Simulation summary

Task: estimate the HSE06+BSE result for Li2PbF6 (P-31m).
Answer: binding energy of the lowest direct exciton 2.187 eV, energy of the lowest bright exciton 3.550 eV and refractive index at 589 nm with excitons 1.673

Task: estimate the G0W0+BSE result for orthorhombic AlNbF₈ (Amm2).
Answer: binding energy of the lowest direct exciton 2.820 eV, reflectance at 589 nm 3.187 % and refractive index at 589 nm 1.435

Q: What does G0W0+BSE give for monoclinic iodyl fluoride (IO₂F) (Cc) (+2% biaxial strain in the (010) plane)?
A: The binding energy of the lowest direct exciton is 0.847 eV, the energy of the lowest bright exciton is 3.368 eV and the refractive index at 589 nm with excitons is 2.214.

Q: What does G0W0+BSE give for monoclinic calcium metatantalate (CaTa₂O₆) (C2/m)?
A: The binding energy of the lowest direct exciton is 1.314 eV, the energy of the lowest bright exciton is 5.593 eV and the refractive index at 589 nm with excitons is 1.956.

Task: estimate the HSE06+BSE result for M'-LuTaO4 (P2/c) (remark: doubtful).
Answer: binding energy of the lowest direct exciton 1.081 eV, energy of the lowest bright exciton 5.205 eV and refractive index at 589 nm with excitons 2.196

Q: What does HSE06+BSE give for monoclinic KrF₃ (P2₁/c)?
A: The binding energy of the lowest direct exciton is 3.817 eV and the energy of the lowest bright exciton is 3.054 eV.

Q: What does HSE06+BSE give for LaAlB2O6 (R-3) (remark: doubtful)?
A: The binding energy of the lowest direct exciton is 1.407 eV, the energy of the lowest bright exciton is 6.166 eV and the refractive index at 589 nm with excitons is 1.808.

Q: What does HSE06+BSE give for SnSeO5 (C2/c)?
A: The binding energy of the lowest direct exciton is 0.716 eV, the reflectance at 589 nm is 9.470 % and the refractive index at 589 nm is 1.889.

Task: estimate the HSE06+BSE result for hexagonal helium (He) (P6₃/mmc) (at 1.5 GPa).
Answer: binding energy of the lowest direct exciton 5.330 eV, energy of the lowest bright exciton 16.26 eV and refractive index at 589 nm with excitons 1.179

Task: estimate the G0W0+BSE result for tetragonal AlB₄N₅ (I-4m2) (-2% uniaxial strain along [110]).
Answer: binding energy of the lowest direct exciton 0.375 eV and refractive index at 589 nm with excitons 2.146

Q: What does HSE06+BSE give for Mg2HfO4 (Imma)?
A: The binding energy of the lowest direct exciton is 0.908 eV, the energy of the lowest bright exciton is 5.401 eV and the refractive index at 589 nm with excitons is 1.922.

Q: What does HSE06+BSE give for orthorhombic BTe (Fmm2) (+2.25% shear strain between [010] and [100])?
A: The binding energy of the lowest direct exciton is 0.315 eV and the refractive index at 589 nm with excitons is 3.337.

Q: What does HSE06+BSE give for orthorhombic Cs₂TlCl₃ (Immm) (-0.75% biaxial strain in the (001) plane)?
A: The binding energy of the lowest direct exciton is 1.255 eV, the energy of the lowest bright exciton is 3.838 eV and the refractive index at 589 nm with excitons is 1.933.

Q: What does HSE06+BSE give for cubic NaSr₂O₆I (Fm-3m)?
A: The binding energy of the lowest direct exciton is 1.195 eV and the refractive index at 589 nm with excitons is 1.862.

Task: estimate the HSE06+BSE result for rhombohedral LiKO (R3m).
Answer: binding energy of the lowest direct exciton 0.748 eV, energy of the lowest bright exciton 2.652 eV and refractive index at 589 nm with excitons 2.029

Task: estimate the HSE06+BSE result for trigonal BaMg₂P₂O₈ (P-3).
Answer: binding energy of the lowest direct exciton 1.179 eV and refractive index at 589 nm with excitons 1.627

Q: What does HSE06+BSE give for tetragonal cadmium metaborate (CdB₂O₄) (I4/m) (on the lattice of MgB2O4)?
A: The binding energy of the lowest direct exciton is 0.616 eV, the energy of the lowest bright exciton is 4.958 eV and the refractive index at 589 nm with excitons is 1.862.

Task: estimate the HSE06+BSE result for orthorhombic zirconium titanate (ZrTiO₄) (Pmmm) (1 + 1 superlattice).
Answer: binding energy of the lowest direct exciton 0.450 eV and refractive index at 589 nm with excitons 2.480
Experimentally, ZrTiO4 (Pbcn) has a refractive index of 2.2 (film, at 500 nm).

Task: estimate the HSE06+BSE result for Fr2KAlCl6 (Fm-3m).
Answer: binding energy of the lowest direct exciton 0.988 eV, reflectance at 589 nm 7.957 % and refractive index at 589 nm 1.786

Q: What does HSE06+BSE give for orthorhombic LiInSi₂O₆ (C222)?
A: The binding energy of the lowest direct exciton is 1.425 eV, the energy of the lowest bright exciton is 4.275 eV and the refractive index at 589 nm with excitons is 1.707.

Task: estimate the G0W0+BSE result for rhombohedral carbon oxysulfide (COS) (R3m) (at 0.5 GPa).
Answer: binding energy of the lowest direct exciton 3.845 eV, energy of the lowest bright exciton 7.571 eV and refractive index at 589 nm with excitons 1.629
Measurements on COS (R3m) find a refractive index of 1.574 (film, at 670 nm, 50 K, two-angle laser interferometry).

Task: estimate the HSE06+BSE result for monoclinic Si₂H₂Cl₄ (P2₁/c) (at 6 GPa).
Answer: binding energy of the lowest direct exciton 1.085 eV, energy of the lowest bright exciton 4.447 eV and refractive index at 589 nm with excitons 2.051

Task: estimate the G0W0+BSE result for trigonal CsHgSbCl₆ (P312).
Answer: binding energy of the lowest direct exciton 1.296 eV, energy of the lowest bright exciton 3.618 eV and refractive index at 589 nm with excitons 1.849

Task: estimate the HSE06+BSE result for Sc2O2S (Immm).
Answer: binding energy of the lowest direct exciton 0.519 eV, energy of the lowest bright exciton 3.706 eV and refractive index at 589 nm with excitons 2.463

Q: What does HSE06+BSE give for carbon dioxide phase III?
A: The binding energy of the lowest direct exciton is 4.906 eV and the refractive index at 589 nm with excitons is 1.496.
In experiments on CO2 (solid, Pa-3), the refractive index is 1.41 (at 589 nm).

Q: What does HSE06+BSE give for wurtzite beryllia (P6₃mc) (-2% biaxial strain in the (10-10) plane)?
A: The binding energy of the lowest direct exciton is 0.675 eV, the energy of the lowest bright exciton is 9.197 eV and the refractive index at 589 nm with excitons is 1.787.
In the lab, unstrained BeO (bromellite (wurtzite type), P63mc) shows a refractive index of 1.719 (at 589 nm). In the lab, unstrained BeO (wurtzite, P63mc) shows an exciton binding energy of 175 meV.

Task: estimate the HSE06+BSE result for In2ZrF6 (P-3m1).
Answer: binding energy of the lowest direct exciton 0.950 eV, energy of the lowest bright exciton 3.435 eV and refractive index at 589 nm with excitons 2.205

Task: estimate the HSE06+BSE result for KScTi2O6 (Imm2).
Answer: binding energy of the lowest direct exciton 0.473 eV, energy of the lowest bright exciton 3.511 eV and refractive index at 589 nm with excitons 2.523

Task: estimate the G0W0+BSE result for cubic Rb₂NaScCl₆ (Fm-3m).
Answer: binding energy of the lowest direct exciton 1.910 eV, energy of the lowest bright exciton 6.431 eV, onset of strong absorption (10 per μm) 6.268 eV, reflectance at 589 nm 6.383 % and refractive index at 589 nm 1.676

Task: estimate the G0W0+BSE result for monoclinic AlGaNb₂O₈ (Cm).
Answer: binding energy of the lowest direct exciton 1.063 eV, energy of the lowest bright exciton 4.989 eV and refractive index at 589 nm with excitons 2.070

Q: What does HSE06+BSE give for hexagonal silicon dioxide (SiO₂) (P6₃22) (-3% uniaxial strain along [1-100], other dimensions held)?
A: The binding energy of the lowest direct exciton is 1.351 eV and the refractive index at 589 nm with excitons is 1.524.
When unstrained SiO2 (quartz, P3121) is measured, the refractive index is 1.553 (at 589.3 nm, 293 K). When unstrained SiO2 (α-quartz, P3121) is measured, the exciton binding energy is 0.6 eV (single crystal, approximate, absorption edge minus first exciton peak).

Task: estimate the G0W0+BSE result for cubic LiBa₄Ta₃O₁₂ (Im-3m).
Answer: binding energy of the lowest direct exciton 0.847 eV, energy of the lowest bright exciton 4.171 eV, onset of strong absorption (10 per μm) 4.020 eV, reflectance at 589 nm 13.22 % and refractive index at 589 nm 2.143